DFT results

formula, space group, system, measured, theory, remark, result
Al3P2As, I-4m2, -, -, DFT-LDA, -, lowest optical phonon at the zone centre (negative if imaginary) 103.5 cm⁻¹
Li2Ba2Mg2Al2GeSiN8, P1, -, -, an estimate of Ce³⁺'s light (PBEsol ΔSCF and a learned potential's force constants), -, estimated Stokes shift of Ce³⁺ 0.19 eV; estimated width of each of Ce³⁺'s two emission bands at 300 K 187 meV
TiMo3N4, P2/m, +3% biaxial strain in the (001) plane, -, r2SCAN meta-GGA, -, "density of states within about 0.2 eV of the Fermi level 0.478 states/eV per atom; energy relative to the unstrained cell 33.72 meV/atom; mean in-plane stress, positive in tension 17.37 GPa"
Cs₅GeP₃, #62, -, -, r2SCAN+rVV10, -, bulk modulus 19 GPa
wurtz-stannite Ag₂CdSiS₄, -, -, "band gap 2.56 eV (powder, diffuse reflectance)", HSE06 hybrid DFT, -, calculated least direct gap 2.21 eV; calculated band gap with spin-orbit coupling 2.20 eV; density 4.47 g/cm³; energy above competing phases -16 meV/atom
Mn₃Nb₆O₁₁, #164, -, -, r2SCAN+U, -, net moment 0.00 μB per atom
SrMg₅, #123, "neutral Mg vacancy (site 2 of 3), 54-site supercell, μ_Mg at the Mg-rich limit", -, HSE06 hybrid DFT, doubtful: it includes the strain energy of another functional's geometry, defect formation energy 0.58 eV
SbSe, #12, -, -, HSE06 hybrid DFT, -, calculated band gap 0.00 eV
Si₅O(PO₄)₆, #148, "Si interstitial, in the growth environment that most promotes this defect", -, r2SCAN with HSE06 band edges, -, formation energy with Fermi level at valence band top (charge -3) 27.24 eV
orthorhombic CsPbBr₃, -, electrons as charge carriers, -, r2SCAN+SOC, -, Seebeck coefficient at 300 K (doping 1e+18 per cm³) -559 μV/K; Seebeck coefficient at 300 K (doping 1e+19 per cm³) -361 μV/K; Seebeck coefficient at 300 K (doping 1e+20 per cm³) -169 μV/K; Seebeck coefficient at 300 K (doping 1e+21 per cm³) -32 μV/K
NaCa₂VF₈, #65, -, -, r2SCAN+U, -, volume 14.4 Å³ per atom
Cs2VF4, I4/mmm, -, -, r2SCAN+D3(BJ)-ATM, not the ground state, largest spin moment on one atom 2.416 μB
KBeInCl4, P21/m, -, -, r2SCAN+rVV10, -, elastic constant (C44) 7.5 GPa; elastic constant (C55) 9.9 GPa; elastic constant (C66) 3.1 GPa; elastic constant (C15) -5.3 GPa; elastic constant (C25) 0.0 GPa; elastic constant (C35) 1.2 GPa
MnCo₄Zn₂, #65, -, -, r2SCAN meta-GGA, -, mean interband ε2 from 800 to 2500 nm 35
amorphous La₁₈.₁₈Si₁₈.₁₈O₆₃.₆₄ (at.%), -, C interstitial defect, -, HSE06 hybrid DFT, this method missed its lab check; a learned potential made the glass, standard deviation over sites of the vertical level above valence band (charge 0 to -1) 0.50 eV; standard deviation over sites of the vertical level above valence band (charge -1 to 0) 0.26 eV; standard deviation over sites of the vertical level above valence band (charge -1 to -2) 0.19 eV; standard deviation over sites of the vertical level above valence band (charge -2 to -1) 1.00 eV; standard deviation over sites of the vertical level above valence band (charge -3 to -2) 0.54 eV; standard deviation over sites of the vertical level above valence band (charge -3 to -4) 0.42 eV
Fe2Ni3Rh3, Pmmm, -, -, r2SCAN meta-GGA, -, field gradient Vzz (Fe) 1.70 ×10²¹ V/m²; field gradient's asymmetry (Fe) 0.78
YHSe, #187, -, -, r2SCAN meta-GGA, -, nearest neighbours (Y–H) 2.22 Å; nearest neighbours (Y–Se) 2.96 Å
ordered Sr₀.₁₈₇₅Ca₀.₈₁₂₅, #38, -, -, r2SCAN meta-GGA, -, volume 45.5 Å³ per atom
BaIn₂SnBi₂, #26, -, -, HSE06 hybrid DFT, -, calculated band gap with spin-orbit coupling 0.00 eV
Zr(0001) (P6₃/mmc) on a ZrTe₂(0001) (P-3m1) substrate, -, -, -, r2SCAN+rVV10, -, work of separation 1.78 J/m²; shortest distance across 2.83 Å; contact potential -0.689 eV
C10H10Cl5FeN2, Ama2, -, -, r2SCAN+rVV10, -, "electrons per atom (filled shells, C 2p) 2.6; band centre from the valence band top (filled shells, C 2p) -5.27 eV; electrons per atom (filled shells, Cl 3p) 5.6; band centre from the valence band top (filled shells, Cl 3p) -1.52 eV"
TiSi₂(001) (Cmcm) on a Si₃Ge(210) (P-4m2) [diamond structure (310)] substrate, -, -, -, r2SCAN+rVV10, -, shortest distance across 2.30 Å; interface dipole -0.04 eV
ordered Mg₀.₁₂₅Zn₀.₈₇₅O, #156, "F incorporated on the O sublattice, Wyck. 1a, frac. coords. 0 0 0.38", -, r2SCAN with HSE06 band edges, -, transition level above valence band (+1/0) 2.77 eV; transition level below conduction band (+1/0) 0.04 eV
CrSi12As6, R-3, -, -, r2SCAN meta-GGA, -, largest atomic moment 3.73 μB; magnetisation 0.00 T; size of the spin polarisation at Fermi level 0.00 %; lead of parallel spins over the best other order -34 meV per magnetic atom